Values from experiment

composition	cell volume (experimental) [Å³]
Mg3Gd (β1 fcc, Fm-3m, 16 atoms per cell, precipitate in Mg alloy)	389
C4H9O2NBr2 (P212121, 72 atoms per cell, 153 K, diffraction)	863.2
Fe7C3 (Pnma, 40 atoms per cell, diffraction)	372.5
CuN3 (I41/a, 32 atoms per cell)	421.3